DFT results

| compound | symmetry | case | functional | remark | result | experiment |
|---|---|---|---|---|---|---|
| Ti3BPb | Pm-3m | - | PET-OMAD-S (machine-learned potential) | without LO-TO splitting | maximum zone-center phonon frequency (no LO-TO splitting) 665 cm^-1 | - |
| Be3P2 | P42/nmc | - | r²SCAN | - | volume 13.2 Å³ per atom | - |
| B2Rh2Ru | R3m, No. 160 | - | GGA-PBE | - | ρ_calc 9.78 g/cm3; formation energy ΔEcp relative to the most competing phases 75 meV/atom; cohesive energy 6.39 eV per atom; N(EF) 0.85 per eV per atom | - |
| HgBe2S3 | P3m1 | - | GGA-PBEsol | doubtful | ε∞ (isotropic average) 6.867; orientationally averaged refractive index in the long-wavelength limit 2.620 | - |
| GaSb-I | - | at a pressure of 2 GPa | WC | doubtful: the gap is so narrow that the bands may be inverted | directionally averaged hole effective mass (harmonic mean) 0.036 m0 | GaSb (F-43m) at ambient pressure: hole mass 0.06 m_e (smallest effective mass) |
| CaHgOCl2 | C2/m | - | r2SCAN+rVV10 | - | pressure coefficient of the mean refractive index 15.87 10⁻³ per GPa; max. stress optical coefficient (SOC) 22.6 per TPa; maximum M2 (longitudinal acoustic mode) 16.91 10⁻¹⁵ s³/kg; highest value of the Brillouin figure n⁷p²/(ρv) 286.8 10⁻⁹ m² s/kg | - |
| CsAgCl2 | Cmcm | - | r2SCAN+rVV10 | - | ρ_calc 4.47 g/cm3; formation energy ΔEcp relative to the most competing phases -10 meV/atom; cohesive energy 3.16 eV per atom | - |
| Li3O4Sb | P2/c, No. 13 | - | r²SCAN | - | r2SCAN electronic dielectric constant 3.28 | - |
| CoH | P6_3/mmc, No. 194 | - | r²SCAN | - | maximum atomic magnetic moment μ_max 1.53 μB; net magnetization 1.41 T; magnitude of the spin polarisation of the Fermi-level density of states 76 %; ferromagnetic stabilization energy relative to the lowest competing magnetic order 34.7 meV per magnetic atom | CoH (Fm-3m): ordered moment 1.3 μB (powder, for Co) |
| HgCd3O4 | C2 | - | r²SCAN | - | ρ_calc 9.02 g/cm3; formation energy ΔEcp relative to the most competing phases 17 meV/atom; cohesive energy 2.92 eV per atom | - |
| Al2LuO6Y | P-3m1, No. 164 | biaxial ε∥ = -2.4%, (0001) plane | GGA-PBEsol | - | lowest optical phonon frequency at Γ (imaginary shown as negative) 93.75 cm^-1 | - |
| AcB2Ir3 | Cmcm, No. 63 | - | r²SCAN | - | ρ_calc 14.17 g/cm3; cohesive energy 6.75 eV per atom; N(EF) 0.60 per eV per atom | - |
| NaSbS2 | P2/c | - | r²SCAN | - | total magnetic moment per atom 0.00 μB per atom | - |
| Ca3V2O8 | R-3m | - | r²SCAN | - | theoretical minimum direct energy gap 3.93 eV | Ca3V2O8 (R3c): band gap 3.55 eV (powder, UV-vis diffuse reflectance) |
| Zr2CN | P4/mmm | - | LDA | - | Debye temperature derived from elastic moduli 736.4 K | - |
| SrMg2Sb2 | P-3m1 | -2% biaxial strain in the (0001) plane | GGA-PBEsol | - | lowest optical phonon frequency at Γ (imaginary shown as negative) 76.40 cm^-1; directionally averaged lattice thermal conductivity κL at 300 K 6.691 W m⁻¹ K⁻¹; lattice thermal conductivity κ⊥ (normal to c) at 300 K 6.502 W m⁻¹ K⁻¹; c-axis κ_lat at 300 K 7.071 W m⁻¹ K⁻¹; mean phonon thermal conductivity κph at 300 K, excluding phonon-isotope scattering 6.791 W m⁻¹ K⁻¹ | - |